Experiment gives B5H9 (tetragonal, I4mm, Z = 2) a conventional cell volume of 275.8 Å³. Experiment gives Ca3GeN (Pm-3m, 5 atoms per cell, diffraction) a conventional cell volume of 107.7 Å³. Experiments find that TiH3CO5 (Cmce, 160 atoms per cell, diffraction) has a conventional cell volume of 1577 Å³. Experiments find that Mg3Au (P-3c1, Z = 6, diffraction) has a conventional cell volume of 479 Å³. Experiments find that PbC6O3N4H6 (P-1, 40 atoms per cell, 150 K, diffraction) has a conventional cell volume of 422.6 Å³. Experiments find that PtP2 (Pa-3, 12 atoms per cell) has a conventional cell volume of 185.2 Å³. Experiment gives NpOs2 (cubic Laves phase (MgCu2 type), Fd-3m, Z = 8) a conventional cell volume of 426.6 Å³. Experiment gives CaNi5 (D2d, P6/mmm, 6 atoms per cell) a conventional cell volume of 83.61 Å³. Experiments find that Cs3Gd2Br9 (Cs3Tl2Cl9 type, R-3c, hexagonal axes, Z = 6, Guinier powder diffraction) has a conventional cell volume of 3161 Å³. Experiments find that Pd2MnIn (L2_1, Fm-3m, 16 atoms per cell) has a conventional cell volume of 258.8 Å³. Experiments find that CuP2O6 (C2/c, Z = 8, diffraction) has a conventional cell volume of 854.2 Å³. Experiment gives Na3SbS4 (I-43m, 16 atoms per cell, powder XRD) a conventional cell volume of 371.9 Å³. Experiments find that Li3PrBi2 (P-3m1, 6 atoms per cell, 200 K, diffraction) has a conventional cell volume of 140.3 Å³. Experiments find that EuAl4Si2Rh (P4/mmm, Z = 1, single crystal, 295 K, single-crystal X-ray diffraction) has a conventional cell volume of 144.6 Å³. Experiments find that Pr3SnN (Pm-3m, Z = 1, X-ray powder diffraction) has a conventional cell volume of 123.1 Å³. Experiments find that TaO (B1 (NaCl), Fm-3m, 8 atoms per cell) has a conventional cell volume of 84.6 Å³. Experiments find that TmN (NaCl type, Fm-3m, Z = 4) has a conventional cell volume of 111.3 Å³. Experiments find that TiFeSi (Ima2, 36 atoms per cell, diffraction) has a conventional cell volume of 476.4 Å³. Experiments find that Al (Fm-3m, 4 atoms per cell, extrapolated to 0 K) has a conventional cell volume of 65.55 Å³. Experiments find that Ca2Ni7P4 (Pmn21, 26 atoms per cell, diffraction) has a conventional cell volume of 353.9 Å³. Experiments find that RhCr3 (β A15, Pm-3n, 8 atoms per cell, annealed at 1200 °C) has a conventional cell volume of 100.9 Å³. Experiment gives NaWO3 (perovskite, Pm-3m, 5 atoms per cell, cubic perovskite cell) a conventional cell volume of 56.62 Å³. Experiment gives FeH6Ru2C6Cl6O9 (P-1, Z = 2, 120 K, diffraction) a conventional cell volume of 962.2 Å³. Experiment gives SnBi4Te7 (P-3m1, Z = 1, 300 K, powder XRD) a conventional cell volume of 402 Å³. Experiment gives BP (F-43m, 8 atoms per cell, single crystal, (100) face) a conventional cell volume of 93.51 Å³. Experiment gives TaGaNi2 (Fm-3m, Z = 4, diffraction) a conventional cell volume of 208.8 Å³. Experiments find that SmCo4B4 (P42/n, 18 atoms per cell, 298 K) has a conventional cell volume of 189.4 Å³. Experiments find that C10H9N3 (P-1, 44 atoms per cell, 200 K, diffraction) has a conventional cell volume of 457.6 Å³. Experiments find that LiMg2H7Ru (P63/mmc, 22 atoms per cell, diffraction) has a conventional cell volume of 204.1 Å³. Experiment gives C21H15NO8 (P1, 45 atoms per cell, 294 K, diffraction) a conventional cell volume of 456.5 Å³. Experiment gives Na2CoS2O6 (P212121, 88 atoms per cell, 100 K, diffraction) a conventional cell volume of 1175 Å³. Experiment gives NaGdS2 (R-3m, hexagonal axes, Z = 3, 293 K, diffraction) a conventional cell volume of 277.9 Å³.